Simulation summary

We ran HSE06@PBE on cubic TaKO3 (uniaxial strain ∥ [001]: -4.5%) and found that its calculated direct band gap is 4.522 eV. Experiment gives unstrained TaKO3 (Pm-3m) a smallest direct gap of 4.35 eV (single crystal, spectroscopic ellipsometry).
When Ti6YCl16 (space group P-3m1, No. 164) is calculated with r2SCAN+rVV10, the calculated density is 3.14 g/cc, the energy relative to competing phases is 44 meV per atom, the atomization energy per atom is 4.39 eV atom⁻¹ and the total DOS at the Fermi energy is 0.32 per eV per atom.
We ran DFT (PBEsol) on Al2AsSb (space group P-4m2, No. 115) ((001) plane strained biaxially by +2%) and found that its strain component in the direction normal to (001) is -2.045 %.
When Heusler SnNi2Li is calculated with DFT (PBEsol), the formation enthalpy is -0.28 eV atom⁻¹.
When ZnO (uniaxial strain ∥ [0001]: +0.75%) is calculated with MACE-MPA-0 (machine-learned potential) (remark: without LO-TO splitting), the maximum zone-center phonon frequency (no LO-TO splitting) is 503 cm⁻¹. Measurements on unstrained ZnO (P63mc) find a highest zone-centre phonon of 551.7 cm⁻¹ (single crystal, 10 K, inelastic neutron scattering).
We ran r2SCAN+rVV10 on AuNiRbS2 (space group C2/m, No. 12) and found that its total magnetic moment per atom is 0.00 μB/atom.
We ran DFT (r2SCAN) on VN (space group I4_1md, No. 109) and found that its formation enthalpy is -1.33 eV atom⁻¹. Experiment gives VN (B1, Fm-3m) a formation enthalpy of -217.3 kJ/mol.
We ran r2SCAN+rVV10 on KBa2NbS4F2 (space group P-1) and found that its formation enthalpy is -2.38 eV atom⁻¹.
When TaCsTe3 (space group C222_1, No. 20) is calculated with r2SCAN+rVV10, the formation enthalpy is -0.76 eV atom⁻¹.
We ran PET-OMAD-S (machine-learned potential) on ZrCo2Si2 (space group I4/mmm, No. 139) (remark: without LO-TO splitting) and found that its maximum zone-center phonon frequency (no LO-TO splitting) is 505 cm⁻¹.
We ran DFT (PBEsol) on AuSb2 (space group Pa-3, No. 205) (external pressure of 8 GPa) (remark: without LO-TO splitting) and found that its maximum zone-center phonon frequency (no LO-TO splitting) is 190 cm⁻¹.
We ran r2SCANh on V2KRbH6 (space group P-6m2, No. 187) and found that its calculated minimum direct band gap is 3.47 eV and its calculated density is 2.51 g/cc.
We ran PBE0 on cation-ordered rock-salt NbLi3O4 and found that its atomic volume is 9.2 Å³/atom. In experiments on it, the volume is 9.30 Å³/atom (295 K, diffraction).
When CuNdS2 (space group P2_1/c, No. 14) is calculated with DFT (r2SCAN), the formation enthalpy is -1.61 eV atom⁻¹.
When LuZrRu6B (space group F-43m) is calculated with DFT (r2SCAN), the calculated density is 11.19 g/cc, the atomization energy per atom is 6.28 eV atom⁻¹ and the total DOS at the Fermi energy is 1.36 per eV per atom.
When HgCs2S2 (space group I4/mmm, No. 139) is calculated with G0W0 with spin-orbit coupling, the calculated E_gap is 4.13 eV.
When InLuCs2F6 (space group Fm-3m, No. 225) is calculated with DFT (r2SCAN), the atomic volume is 21.5 Å³/atom.
When InAlSnCl6 (space group Pna21) is calculated with DD-RSH-CAM with spin-orbit coupling, the calculated E_gap is 5.32 eV.
We ran hybrid DFT (HSE06) on Sr2SiS4 (space group P21/m) and found that its calculated minimum direct band gap is 4.16 eV. As measured, it has an optical gap of 4.35 eV (roughly, the onset of absorption, at an unstated temperature, by diffuse reflectance, on a powder).
We ran PET-OMAD-S (machine-learned potential) on TiIr3 (space group I4/mmm) (remark: without LO-TO splitting) and found that its maximum zone-center phonon frequency (no LO-TO splitting) is 242 cm⁻¹.
We ran DFT (r2SCAN) on BiBaO2I (space group Cmcm, No. 63) and found that its calculated density is 6.56 g/cc and its atomization energy per atom is 4.27 eV atom⁻¹.
When CuNaO (space group Cmme, No. 67) is calculated with DFT (r2SCAN), the m_h* along the heaviest direction is 5.874 mₑ and the splitting between the top two valence bands at the VBM is 0.59 eV.
We ran WC on NbZrSr2O6 (space group P4/mmm, No. 123) (lattice fixed to that of Sr2ZrVO6) and found that its DOS(E_F) is 0.218 states/eV per atom.
We ran r2SCAN, of the electrons alone, at long wavelengths on AcBa2N2I (space group Pc, No. 7) and found that its n is 2.481 and its birefringence is 0.099.
When GaLaSrO4 (space group I4mm, No. 107) is calculated with DFT (r2SCAN) (remark: without LO-TO splitting), the maximum zone-center phonon frequency (no LO-TO splitting) is 653 cm⁻¹. Experimentally, GaLaSrO4 (alloy, I4/mmm) has a highest zone-centre phonon of 663.2 cm⁻¹ (300 K, infrared reflectance fit).
We ran DFT (r2SCAN) on TaVRe (space group I4mm) and found that its calculated density is 15.24 g/cc, its atomization energy per atom is 7.09 eV atom⁻¹ and its total DOS at the Fermi energy is 0.42 per eV per atom.
We ran PBEsol+DMFT at 600 K with a fixed double counting, paramagnetic on LaYCo6Ni4 (space group P6/mmm) (double counting: fixed, kelvin: 600) and found that its PM-state E_gap (DMFT) is 0.0 eV, its DFT+DMFT mass enhancement factor is 2.2, its DMFT Sommerfeld coefficient C_el/T per formula unit is 169.3 mJ/(mol K²), its largest persistent on-site moment along one axis in the paramagnetic DMFT solution is 0.8 μ_B and its highest DMFT-calculated instantaneous local moment along the quantization axis is 1.61 μ_B.
We ran AM05 on Mg2CaAs2 (space group P-3m1, No. 164) (external pressure of 3 GPa) and found that its calculated E_gap is 1.07 eV.
We ran DFT (r2SCAN) on AlLaSiH (space group P4/nmm, No. 129) and found that its atomic volume is 17.6 Å³/atom.
When Nb2I5Br3 (space group P1) is calculated with r2SCAN+D4, the calculated density is 5.05 g/cc and the energy relative to competing phases is 17 meV per atom.
We ran r2SCANh on PaAcO4 (space group R-3m, No. 166) and found that its atomic volume is 14.8 Å³/atom.
We ran LDA (VWN) on bunsenite (NiO) (remark: not the ground state) and found that its calculated E_gap is 0.00 eV. In experiments on it, the band gap is 4.0 eV (NaCl type).